| formula | symmetry | case | method | remark | result | observed |
|---|---|---|---|---|---|---|
| monoclinic Mg₂AuZn | P2₁/m | - | DFT-r2SCAN | - | distance to the convex hull 31 meV per atom; energy of cohesion 2.46 eV/atom; N(E_F) 0.29 per eV per atom; bare electronic specific heat coefficient γ 2.76 mJ/(mol K²); mass per unit volume 7.17 g cm⁻³; ΔE_f with SOC -0.390 eV/atom | - |
| triclinic KNa₄Ca₄(AsO₄)₄F | P1 | - | r²SCAN, quasi-harmonic to first order, at constant pressure, with the electrons' part, if any | - | heat capacity at constant pressure at 300 K (r2SCAN) 600 J/(mol K) | - |
| monoclinic Mg₂AuZn₆ | C2/m | - | DFT-r2SCAN | - | distance to the convex hull 30 meV per atom; energy of cohesion 1.91 eV/atom; N(E_F) 0.22 per eV per atom; bare electronic specific heat coefficient γ 4.77 mJ/(mol K²); mass per unit volume 7.27 g cm⁻³; ΔE_f with SOC -0.178 eV/atom | - |
| cubic MnGa₄ | Im3̄m | +2% biaxial (001) strain at constant perpendicular cell length | PBEsol+DMFT | - | Sommerfeld coefficient γ 20.570 mJ/(mol K²) | MnGa4 (Im-3m): Sommerfeld coefficient = 9.15 mJ/(mol K²) (at low temperatures, by relaxation calorimetry, on several crystals glued together) |
| amorphous As47Ge22Se31 | - | - | r²SCAN+rVV10 | a learned potential made the glass | vibrational entropy S_vib at 300 K 4.63 k_B per atom; zero point energy E_ZP 28.3 meV per atom | - |
| Sr2Pd4In5 | Fmmm | - | DFT-r2SCAN | - | distance to the convex hull 100 meV per atom; energy of cohesion 3.49 eV/atom; N(E_F) 0.52 per eV per atom; bare electronic specific heat coefficient γ 13.5 mJ/(mol K²); mass per unit volume 7.51 g cm⁻³ | - |
| tetragonal Pd₂AuAl | P4/mmm | - | DFT-PBEsol | - | lowest q = 0 optical phonon frequency ν_opt (minus sign if imaginary) 92.13 cm⁻¹; orientation-averaged linear thermal expansion coefficient α_L(300 K) 11.60 ×10⁻⁶ K⁻¹; mean Gruneisen parameter ⟨γ⟩ (300 K) 2.346; heat capacity C_p at 300 K 96.96 J/(mol K); S at 298.15 K 142.08 J/(mol K) | - |
| monoclinic Co₂SiP | P2₁/c | - | DFT-r2SCAN | - | distance to the convex hull 0.0 meV per atom; energy of cohesion 4.89 eV/atom; N(E_F) 0.17 per eV per atom; bare electronic specific heat coefficient γ 1.56 mJ/(mol K²); mass per unit volume 6.50 g cm⁻³ | - |
| orthorhombic Tl₂SrO₄ | Pnma | - | DFT-r2SCAN | - | C_v(50 K) 39.2 J/(mol K); C_v(100 K) 82.6 J/(mol K); C_v(200 K) 132.3 J/(mol K); C_v(298 K) 151.9 J/(mol K); C_v(600 K) 168.0 J/(mol K); C_v(1000 K) 172.2 J/(mol K) | - |
| monoclinic KAlP₄O₁₂ | C2/m | - | DFT-r2SCAN | - | C_v(50 K) 45 J/(mol K); C_v(100 K) 110 J/(mol K); C_v(200 K) 211 J/(mol K); C_v(298 K) 277 J/(mol K); C_v(600 K) 378 J/(mol K); C_v(1000 K) 419 J/(mol K) | - |
| tetragonal SrB₂C₂ | I4/mcm | - | PET-OMAD-S (machine-learned potential) | - | lowest q = 0 optical phonon frequency ν_opt (minus sign if imaginary) 146.0 cm⁻¹; orientation-averaged linear thermal expansion coefficient α_L(300 K) 4.365 ×10⁻⁶ K⁻¹; linear thermal expansion coefficient perpendicular to the c axis at 300 K 2.269 ×10⁻⁶ K⁻¹; c-axis coefficient of thermal expansion (CTE) at 300 K 8.557 ×10⁻⁶ K⁻¹; mean Gruneisen parameter ⟨γ⟩ (300 K) 0.720; heat capacity C_p at 300 K 71.15 J/(mol K) | - |
| B2 RuAl | Pm-3m | - | DFT-r2SCAN | - | S_vib at 50 K 2.4 J/(mol K); S_vib at 100 K 11.8 J/(mol K); S_vib at 200 K 33.2 J/(mol K); S_vib at 298 K 49.8 J/(mol K); S_vib at 600 K 82.6 J/(mol K); S_vib at 1000 K 107.6 J/(mol K) | - |
| orthorhombic Rh₂Sn₃Pb | Fmm2 | P = 12 GPa | PBEsol+DMFT | - | Sommerfeld coefficient γ 5.340 mJ/(mol K²) | - |
| orthorhombic CePaTe₄ | Imm2 | - | r²SCAN+rVV10 | - | distance to the convex hull 0.0 meV per atom; energy of cohesion 4.83 eV/atom; N(E_F) 0.24 per eV per atom; bare electronic specific heat coefficient γ 3.42 mJ/(mol K²); mass per unit volume 7.78 g cm⁻³; ΔE_f with SOC -1.294 eV/atom | - |
| rhombohedral La₃Ag₂In₇ | R3̄m | - | DFT-r2SCAN | - | distance to the convex hull 32 meV per atom; energy of cohesion 3.37 eV/atom; N(E_F) 0.41 per eV per atom; bare electronic specific heat coefficient γ 11.5 mJ/(mol K²); mass per unit volume 7.80 g cm⁻³ | - |
| rhombohedral MnCo₂Ga₄ | R3̄m | - | r²SCAN, harmonic | - | upper-to-lower edge frequency ratio of the lowest phonon band gap (r2SCAN, 1 if no gap) 1; r2SCAN zero-point vibrational energy 33.7 meV per atom; lattice vibrational entropy (r2SCAN, T = 298 K) 217.7 J/(mol K) | - |